Computed values

Q: What does r²SCAN give for Co2TaAl (#123)?
A: The enthalpy of formation is -0.4 eV/atom.

Q: What does r²SCAN give for HfTiIr6 (#123)?
A: The reflectance at 450 nm is 63 %, the reflectance at 550 nm is 57 %, the reflectance at 633 nm is 50 % and the reflectance at 650 nm is 50 %.

Q: What does r2SCAN+rVV10 with HSE06 band edges give for Fm-3m Pt(111) on Fm-3m Rb2SnCl6(111) (remark: this method failed a lab check: a barrier's change between two metals on one substrate)?
A: The n-type SBH is 0.660 eV and the p-type SBH is 3.12 eV.

Q: What does HSE give for Sr4SeTe3 (#65)?
A: The hole effective mass mh* harmonically averaged over directions is 0.379 m_e.

Task: estimate the r²SCAN result for SrZn2Ti2O7 (#44) (at 600 K).
Answer: frequency at 50% cumulative lattice thermal conductivity 62 cm^-1 and frequency at 90% cumulative lattice thermal conductivity 319 cm^-1

Q: What does HSE give for a pair made of a substitutional S dopant and a substitutional Al dopant (SC–AlC) in diamond (carbon) (remark: shallow levels aren't counted)?
A: The highest stable q is 1 e and the minimum stable charge is -1 e.

Q: What does r²SCAN give for sodium orthoantimonate (#13)?
A: The largest ωLO among the polar modes is 682 cm^-1.

Task: estimate the BEEF-vdW result for LaBi2O4I (#123).
Answer: mean atomic volume 20 Å3/atom
In the lab, it shows a volume of 19.32 Å³/atom (diffraction).

Q: What does r2SCAN+rVV10 give for Ca2(O2)F2 (#164)?
A: The mean atomic volume is 13 Å3/atom.

Q: What does r2SCAN+D4 give for Zn8WP8Se7S16 (#8)?
A: The enthalpy of formation is -0.4 eV/atom.

Q: What does r2SCAN+rVV10 give for UI2Br4 (#2)?
A: The hole mass 4° off [10−1] is 1.2 m_e, the hole mass 10° off [101] is 2.2 m_e and the mh* (4° from b*) is 14 m_e.

Task: estimate the HSE result for NbIrSi (Pnma).
Answer: compression modulus 273 GPa